Rb2SnO2 [P-1]
functional: r2SCAN
electrons per atom (filled shells, Rb 4p): 5.9
band centre from the valence band top (filled shells, Rb 4p): -11.22 eV
electrons per atom (filled shells, Sn 5s): 1.3
band centre from the valence band top (filled shells, Sn 5s): -5.09 eV
electrons per atom (filled shells, Sn 5p): 1.5
band centre from the valence band top (filled shells, Sn 5p): -2.58 eV

AlCuNiHf [F-43m]
functional: r2SCAN
bulk modulus: 162 GPa

Zn3Pd4Sr2Ge [P-4m2]
functional: r2SCAN
bulk modulus: 84 GPa

Ta2AmO7 [C2/m]
functional: r2SCAN
volume: 12.1 Å³ per atom

InAsSe [Pnma]
functional: r2SCAN+rVV10
formation energy: -0.44 eV per atom

InPdRbF6 [C2]
functional: r2SCAN shifted to the HSE06 gap
refractive index at long wavelengths: 1.47
electronic permittivity: 2.16
refractive index at 589 nm: 1.48
birefringence at long wavelengths: 0.078
birefringence at 589 nm: 0.085
Abbe number: 51

Cu2Cd0.5Zn0.5GeSe4 [I-42m], randomly substituted solid solution
functional: HSE06
theoretical band gap: 0.84 eV

AlTaO4 [I41md]
functional: PBEsol
remark: doubtful
mean lattice thermal conductivity at 300 K: 9.569 W/(m K)
lattice thermal conductivity across the c axis at 300 K: 9.508 W/(m K)
mean lattice thermal conductivity at 300 K with a single isotope of each element: 9.574 W/(m K)
experiment: AlTaO4 (C2/m): thermal conductivity 3.9 W/(m K) (polycrystal, 94.5% dense, 298 K, laser flash with DSC heat capacity)

SnZr3N [Cmcm]
functional: Ziman's formula (on r2SCAN's electron-phonon coupling, with PBEsol's spin-orbit correction)
rise of the phonon-limited resistivity with temperature at 300 K: 0.376 % per K

ordered Mg0.5Zn0.5S [P-4m2], for T = 300 K
functional: r2SCAN
lattice thermal conductivity (a): 19 W/(m K)
lattice thermal conductivity (b): 19 W/(m K)
lattice thermal conductivity (c): 15 W/(m K)

HgNa4P2 [R-3m]
functional: r2SCAN and r2SCAN+rVV10
highest polar longitudinal frequency: 377 cm-1

RuY2Ca (110) surface [P4/mmm], t_film = 12.0 Å
functional: OFR2
remark: doubtful: it includes the strain energy of another functional's geometry
surface energy: 0.99 J/m²

Ge4Se9 [Pca2_1], Ga-for-Ge substitution (GaGe)
functional: the study of a defect (r2SCAN+rVV10, against HSE06's band edges)
defect's formation energy in mid-gap, under the growth that favours it: 0.33 eV

Ti4O4N (001) surface [I4/m]
functional: r2SCAN
surface energy: 1.22 J/m²

C7H9N [Fdd2]
functional: r2SCAN+rVV10 shifted to the HSE06 gap
onset of direct absorption at 1 per μm: 5.26 eV
theoretical onset above band gap: 0.01 eV
onset of direct absorption at 10 per μm: 5.36 eV
direct absorption at 589 nm: 0.00 per μm
efficiency of an ideal solar cell 0.5 μm thick by direct absorption: 0.0 %

rhombohedral molybdenum disulphide, +3% uniaxial strain parallel to [0001]
functional: r2SCAN+D3(BJ)
remark: doubtful: two programs disagree under rev-vdW-DF2
lattice thermal conductivity along the c axis at 300 K: 1.764 W/(m K)
experiment: unstrained MoS2 (P63/mmc): thermal conductivity 3.5 W/(m K) (along c, 295 K, picosecond transient thermoreflectance)

amorphous Hf64Al18Zr18 oxide
functional: r2SCAN+rVV10
remark: a learned potential made the glass
harmonic heat capacity (500 K): 0.386 J/(g K)
harmonic heat capacity (600 K): 0.400 J/(g K)

MnCoSeO6 [C2/c]
functional: r2SCAN+U shifted to the HSE06 gap
theoretical onset above band gap: 0.19 eV
onset of direct absorption at 10 per μm: 2.18 eV
direct absorption at 589 nm: 7.7 per μm
efficiency of an ideal solar cell 0.5 μm thick by direct absorption: 23.5 %

NiMnN2 [I-42d]
functional: r2SCAN
bulk modulus: 179 GPa

LiSr3Be3B3O9F4 [R3m]
functional: r2SCAN
strongest Raman line: 991 cm-1
strongest Raman line percent of area: 19
strongest Raman line efficiency: 7.1 ×10⁻⁹ per cm per sr
total Raman efficiency: 38 ×10⁻⁹ per cm per sr
mean electronic permittivity: 2.50

chalcopyrite AgGaS2 [I-42d]
functional: r2SCAN
thermal expansion at 300 K (a): 13.1 ppm/K
thermal expansion at 300 K (b): 13.1 ppm/K
thermal expansion at 300 K (c): -4.5 ppm/K
experiment: linear thermal expansion coefficient 20.1 10⁻⁶/K (in the basal plane, 298 to 973 K), linear thermal expansion coefficient -18.7 10⁻⁶/K (single crystal, along c)

CrGe2F6 [C2/c]
functional: r2SCAN+U+rVV10
electrons per atom (filled shells, Cr 3d): 4.3
band centre from the valence band top (filled shells, Cr 3d): -1.55 eV
electrons per atom (filled shells, Ge 4s): 1.7
band centre from the valence band top (filled shells, Ge 4s): -5.83 eV
electrons per atom (filled shells, Ge 4p): 1.0
band centre from the valence band top (filled shells, Ge 4p): -5.48 eV

carbon ditelluride (CTe2) [P4_2/mnm]
functional: HSE06
theoretical band gap: 1.12 eV

Ba6TeS5 [C2/m]
functional: r2SCAN+rVV10
theoretical least direct gap: 2.38 eV
theoretical band gap with spin-orbit coupling: 2.12 eV